DFT results

| Crystal | Symmetry | Case | Method | Remark | Result | measured |
|---|---|---|---|---|---|---|
| AlGa₂Ni₃ | No. 191 | - | DFT (r2SCAN) | - | D_calc 6.86 g cm⁻³; cohesive energy 4.30 eV per atom; total DOS at the Fermi energy 0.357 per eV per atom | - |
| CaSbO₂I | No. 107 | - | DFT (r2SCAN) | - | atomic volume 20.7 A^3/atom | - |
| BeCdSr₂Te₄ | No. 121 | - | r2SCAN+rVV10 | - | calculated minimum direct band gap 1.64 eV | - |
| SnBaCl₆ | No. 176 | - | hybrid DFT (HSE06) | - | calculated minimum direct band gap 4.02 eV | - |
| rock-salt LaAs | No. 225 | - | DFT-PBE | - | atomic volume 29.7 A^3/atom | volume 29.09 Å³/atom (diffraction) |
| LiBSiO₄ | No. 82 | - | PBEsol+D3(BJ) | - | calculated direct band gap 7.008 eV | - |
| NaYS2 | C2/m | - | DFT (r2SCAN) | - | bulk modulus K 56 GPa | - |
| Tc₂ReTi | No. 139 | - | DFT (r2SCAN) | - | atomic volume 14.6 A^3/atom | - |
| RbHTe | No. 160 | - | DD-r2SCANH with spin-orbit coupling | - | calculated Eg 4.36 eV | - |
| TaCsB₂O₆ | No. 31 | - | DFT-PBE | - | D_calc 4.76 g cm⁻³; cohesive energy 6.60 eV per atom | - |
| LaSb5O12 | R-3m | - | r2SCAN, of the electrons alone, at long wavelengths | - | refr. index 2.023; birefringence magnitude 0.029 | - |
| BiSbSeTe₂ | No. 1 | neutral missing tellurium atom (v_Te) (site 3 of 4), 30-atom supercell, referenced to the pure elements | PET-OMat-S (machine-learned potential) | - | E_f 1.17 eV | - |
| Y₂CI₂ | No. 166 | - | hybrid DFT (HSE06) | - | calculated Eg 1.17 eV | - |
| GaAuTi | No. 194 | - | DFT (r2SCAN) | - | maximum on-site magnetic moment 0.90 Bohr magnetons; μ_0M_s 0.00 T; absolute value of the spin polarization at EF 0.0 %; energy gain of the FM state over the most stable alternative spin configuration -19 meV per magnetic atom | - |
| Al₅CuMoW | No. 123 | - | DFT (r2SCAN) | without LO-TO splitting | ω_max(Γ) 400 cm-1 | - |
| AlTiRu₂ | No. 123 | - | DFT-PBEsol | - | DOS near EF (about ±0.4 eV) 0.570 states/eV per atom; mixing energy relative to RuAl and RuTi in the Pm3̄m structure -46.62 meV atom⁻¹ | - |